Computed values

crystal, symmetry, case, expt., functional, calculated band gap [eV]
cubic BN, No. 216, -, "band gap = 6.1 eV (cubic, single crystal, indirect, absorption onset, reflectance and transmittance)", GW (G₀W₀@LDA), 6.2
tetragonal AgCd2GaO4, No. 121, -, -, HSE06 hybrid DFT, 1.1
NiAs-type IrSn, P63/mmc, -, -, r2SCAN meta-GGA, 0.0
VO2F, P1, -, -, r2SCAN meta-GGA, 2.0
tetragonal TaWC2, No. 123, under biaxial strain of +2.4% in the (100) plane, -, r2SCAN meta-GGA, 0.0
orthorhombic FeVSb2O8, No. 44, -, -, r2SCAN+U, 0.5
orthorhombic Cs5Co2O7, No. 42, -, -, r2SCAN+U, 1.1
YBiO2Br2, Pmma, -, -, DFT (PBEsol), 3.2
MgZnO2, P4/mmm, "+2.4% biaxial strain in the (001) plane, other dimensions held", Mg0.5Zn0.5O (alloy): band gap = 4.5 eV (film), GW (G₀W₀@PBE), 2.9
Li2ZnBr4, Pmn21, -, -, r2SCAN+rVV10, 4.5
tetragonal Li2CaGeO4, No. 121, -, -, HSEsol, 6.0
monoclinic CsCuF3, No. 15, -, -, HSE06 hybrid DFT, 4.9
tetragonal ordered Sn0.5Ge0.25Si0.25, No. 115, under biaxial strain of +2.4% in the (001) plane, -, LAK, 0.2
orthorhombic Na2Au, No. 70, -, -, r2SCAN meta-GGA, 0.0
GaAlAs2, P3m1, -, -, WC, 0.6
monoclinic MoSeS, No. 6, 1:1 superlattice, "MoSeS (P3m1): band gap = 1.96 eV (film, 1 layer, 13 K, scanning tunnelling spectroscopy)", WC, 0.7
cubic Y8Sb7, No. 225, -, -, r2SCAN meta-GGA, 0.0
cubic ZnSe, -, -, "band gap = 2.58 eV (298 K, direct)", GW (G₀W₀@PBE), 2.4
Os2FeSn, Fm-3m, -, -, r2SCAN meta-GGA, 0.0
rhombohedral ordered Sc0.5Al0.5N, No. 166, under biaxial strain of -0.8% in the (0001) plane, -, LAK, 1.4
Cu2Te, P-3m1, -, Cu2Te (phase not stated): optical gap = 1.08 eV, HSE06 hybrid DFT, 0.0
SnI2, Pnma, -, SnI2 (C2/m): band gap = 2.4 eV, HSE06 hybrid DFT, 2.7
Li3B4C4, P-6m2, -, -, r2SCAN+rVV10, 0.0
rocksalt SrS, No. 225, under biaxial strain of -0.75% in the (001) plane, unstrained SrS (Fm-3m): band gap = 4.1 eV (298 K), GW (G₀W₀@PBE), 3.8